According to DFT (r2SCAN), SrMg2Si in P4/nmm, No. 129 has a Re(ε) at 633 nm of 13 and an imaginary dielectric function ε_2(633 nm) of 25.
At the DFT (r2SCAN) level, YPd6Ga4 in P-6m2 shows an absorption cross section per unit volume of a small sphere in water from 400 to 700 nm of 18 μm²/μm³ and an absorption cross section per unit volume of a small sphere in water from 700 to 1350 nm of 5.6 μm²/μm³.
According to DFT (r2SCAN), Rb2KTlF6 in C2/m, No. 12 has an electron occupation of the 6p subshell per thallium atom of 0.5, an occupied Tl 6p band centre relative to the VBM of -1.98 eV, an electron occupation of the 2p subshell per fluorine atom of 5.7 and an occupied F 2p band centre relative to the VBM of -1.00 eV.
At the DFT (r2SCAN) level, the (10-11) surface of Ni3Cu in R-3m (ending in Cu over Ni) shows a workfunction of 4.69 eV.
According to r2SCAN+rVV10, an Im-3m Li (100)/I-42m NiSi3P4 (102) stack has a shortest interfacial contact distance of 2.32 Å and an interface dipole of -2.13 eV.
At the DFT (r2SCAN) level, SrO2 in Pa-3, No. 205 shows an atomic volume of 15.9 Å3/atom. In experiments on SrO2 (I4/mmm), the volume is 13.76 Å³/atom (diffraction).
According to r2SCAN+rVV10, RaSe2 in C2/c, No. 15 has a ΔE(VB1–VB2) of 0.15 eV.
According to DFT (r2SCAN), a TbCo3B2(0001) slab in P6/mmm, No. 191 (a half layer of Co termination above TbB2) has a surface energy of 2.52 J m-2.
At the PBEsol+DMFT level, VWB2 in Amm2, No. 38 (P = 10 GPa) shows a maximum PM-phase persistent d-shell moment of 0.123 μB, a largest unscreened (instantaneous) d-shell local moment of 1.745 μB and an effective mass enhancement of 1.112.
According to DFT (r2SCAN), Ba2Sn in Pnma, No. 62 has a hole eff. mass (b direction) of 0.15 mₑ, a hole eff. mass (c direction) of 0.94 mₑ and an effective mass of holes in the a direction of 1.2 mₑ.
At the DFT (r2SCAN) level, LaY2TaO7 in Cmcm, No. 63 shows a stiffness matrix element C11 of 279 GPa, a stiffness matrix element C12 of 102 GPa, a stiffness matrix element C13 of 103 GPa, a stiffness matrix element C22 of 274 GPa, a stiffness matrix element C23 of 112 GPa and a stiffness matrix element C33 of 316 GPa.
At the r2SCAN+rVV10 level, ZnIn2SnAs4 in I-42m, No. 121 (at T = 300 K) shows an upper cut-off frequency enclosing 50% of the integrated spectral thermal conductivity κ(ω) of 36 cm^-1 and an upper cut-off frequency enclosing 90% of the integrated spectral thermal conductivity κ(ω) of 83 cm^-1.
At the DFT (r2SCAN) level, Ti4Pt4PbSi3 in I-42m, No. 121 (remark: without LO-TO splitting) shows a highest-frequency Γ mode without LO–TO splitting of 359 cm^-1.
According to r2SCAN+U, RbV(SO4)2 in R-3 (remark: without LO-TO splitting) has a highest-frequency Γ mode without LO–TO splitting of 1278 cm^-1.
At the DFT (r2SCAN) level, Ba2Al7Si in P-4m2, No. 115 shows a mean net atomic charge of Ba from Bader analysis of 1.17 e, a mean net atomic charge of Al from Bader analysis of -0.12 e and a mean net atomic charge of Si from Bader analysis of -1.53 e.
According to DFT (r2SCAN), SrAg4In in F-43m has an optical reflectivity R at 450 nm of 69 %, an optical reflectivity R at 550 nm of 74 %, an optical reflectivity R at 633 nm of 70 % and an optical reflectivity R at 650 nm of 69 %.
At the r2SCAN shifted to the HSE06 gap level, Sr2CuSi2O7 in P-421m shows a static refractive index n(0) of 1.65, a high-frequency dielectric constant of 2.71, a refractive index at a wavelength of 589 nm of 1.67, a long-wavelength Δn of 0.033, an optical anisotropy Δn (589 nm) of 0.043 and an Abbe number of 42.
At the DFT (r2SCAN) level, Ca3CePt4 in I4/mmm, No. 139 (remark: the magnetic order is undecided) shows a maximum magnetic moment on an individual atom of 0.82 μB, a saturation magnetisation μ_0M_s of 0.06 T and a magnitude of the spin polarization at the Fermi level of 41 %.
At the vdW-DF3-opt1 level, NiAs-type TiS shows a ⟨v_F⟩ of 2.706 10⁵ m/s.
At the r2SCAN+rVV10 level, AgGe4Te5 in I4/mmm, No. 139 shows an electron occupation of the 4d subshell per silver atom of 9.8, a barycentre of the filled part of the Ag 4d band referenced to the Fermi energy of -4.34 eV, an electron occupation of the 4s subshell per germanium atom of 1.8, a barycentre of the filled part of the Ge 4s band referenced to the Fermi energy of -7.54 eV, an electron occupation of the 4p subshell per germanium atom of 2.2 and an electron occupation of the 5s subshell per tellurium atom of 1.8.
At the DFT (r2SCAN) level, the Ga2AsP (001)/NiAl interface shows an interfacial energy per unit area (γ_int) of 1.29 J m-2.
According to DFT (r2SCAN), Y2O2Se in P-3m1, No. 164 (+3.6% equibiaxial strain in (0001)) has an ε_zz (z normal to the (0001) plane) of -2.504 %.
At the DFT (r2SCAN) level, NbV4Ga in Cmmm, No. 65 shows a stiffness matrix element C11 of 245 GPa, a stiffness matrix element C12 of 97.1 GPa, a stiffness matrix element C13 of 65.6 GPa, a stiffness matrix element C22 of 158 GPa, a stiffness matrix element C23 of 87.6 GPa and a stiffness matrix element C33 of 225 GPa.
According to hybrid DFT (HSE06), KCuF5 in Imma, No. 74 has a computed VBM–CBM gap of 2.37 eV.
At the hybrid DFT (HSE06) level, RbCaScS3 in P21/m, No. 11 shows a computed VBM–CBM gap of 2.80 eV.
At the OFR2 level, KSbTe2 in R3m shows an atomic volume of 34.7 Å3/atom.
According to hybrid DFT (HSE06), the point defect F_Se in ordered ZnTe0.5Se0.5 in P3m1, No. 156 has a (-/+) thermodynamic transition level above the valence band edge of 1.33 eV and a (-/+) thermodynamic transition level below the conduction band edge of 0.17 eV.
According to DFT (r2SCAN), a La3Ga5TaO14(10-10) slab in P321, No. 150 (O termination above GaO) has a workfunction of 3.29 eV.
According to DFT (r2SCAN), CaCuScTeSe2 in Cmcm has an E_form of -1.49 eV per atom.
According to r2SCAN+SOC, holes in AlRhO3 in P63/mmc, No. 194 (remark: The holes are so heavy that they may hop rather than move in bands, which the calculation assumes) has a max. power factor/τ (T = 300 K) of 18 ×10¹⁰ W/(m K² s), a max. power factor/τ (T = 600 K) of 18 ×10¹⁰ W/(m K² s) and a max. power factor/τ (T = 900 K) of 16 ×10¹⁰ W/(m K² s).
At the r2SCAN+rVV10 level, CsLi2TlBr6 in P1 shows an E_form of -1.33 eV per atom.
According to r2SCAN+rVV10 with HSE06 band edges, Ta(110) on HfO2(101) (tetragonal zirconia structure) has a Schottky barrier height for electrons of 2.00 eV.